DFT-r2SCAN gives Ba2TaO4 [I4/mmm] a stiffness coefficient c11 of 246 GPa, a stiffness coefficient c12 of 64.9 GPa, a stiffness coefficient c13 of 73.8 GPa, a stiffness coefficient c33 of 205 GPa, a stiffness coefficient c44 of 39.2 GPa and a stiffness coefficient c66 of 60.1 GPa. r²SCAN+U gives triclinic Cs₃MnO₃ [P-1] a ΔHf of -1.65 eV per atom. DFT-r2SCAN predicts that hexagonal YMgNi [P-62m] has a ħω_p of 3.20 eV, a root mean square (RMS) electron velocity on the Fermi surface of 2.88 ×10⁵ m/s, a ρ0λ product of 15.8 ×10⁻¹⁶ Ω m², a lowest free-carrier plasma energy of 2.60 eV, a plasma frequency along the direction where it is highest of 4.15 eV and a ρ0λ along the best axis of 9.47 ×10⁻¹⁶ Ω m². DFT-HSE06 gives trigonal BaInAlF₆ [P3m1] a calculated minimum direct energy gap of 5.42 eV and a calculated Eg^SOC of 5.08 eV. DFT-HSE06 predicts that triclinic LiPdH₂F₈ [P-1] has a maximum absolute local magnetic moment on Pd (atomic-sphere integration) of 0.41 Bohr magnetons and a maximum absolute local magnetic moment on F (atomic-sphere integration) of 0.17 Bohr magnetons. r²SCAN shifted to the HSE06 gap gives triclinic Zr₂ON₂ [P1] a principal refractive index at 589 nm (38° from a) of 2.69, an index of refraction at 589 nm for light polarized 41° from the c-axis of 2.70 and a refractive index at 589 nm for light polarized at 26° to b of 2.73. DFT-PBEsol predicts that V2NiSi2 [C2/m] has an average DOS within approximately ±0.2 eV of the Fermi level of 0.490 states/eV per atom, a G_Hill of 82.62 GPa, a Hill Young's modulus EH of 217.9 GPa, a VRH Poisson's ratio of 0.319, a polycrystalline longitudinal sound velocity of 7.324 km/s and a transverse sound velocity vt of the polycrystalline aggregate of 3.777 km/s. r²SCAN+rVV10 with HSE06 band edges predicts that cubic BeS(100)/rhombohedral CdCN₂(01-12) has a VBO (BeS relative to CdCN₂) of -0.66 eV and a CBO (BeS relative to CdCN₂) of -0.18 eV. r²SCAN+D3(BJ) gives triclinic C₈H₆N₂O₂S₄ [P-1] a cell volume per atom of 12.2 Å³/atom. In experiments on it, the volume is 12.81 Å³/atom (298 K, diffraction). DFT-r2SCAN predicts that NaGdTi2O6 [Pmn21] has an E above hull of 26 meV per atom, a cohesive energy of 6.44 eV per atom and a mass per unit volume of 5.55 g/cm3. DFT-r2SCAN gives Hf2PtGe [P21/m] an a-axis lattice constant of 5.406 Å, a unit-cell edge length b of 3.844 Å, a unit-cell edge length c of 7.716 Å, a mass per unit volume of 13.72 g/cm3, a mean distance to the closest neighbouring atom of 2.666 Å and a conventional-cell β of 109.4 °. DFT-r2SCAN predicts that LuB12 [Fm-3m] has an average QTAIM charge of Lu of 1.87 e and an average QTAIM charge of B of -0.16 e.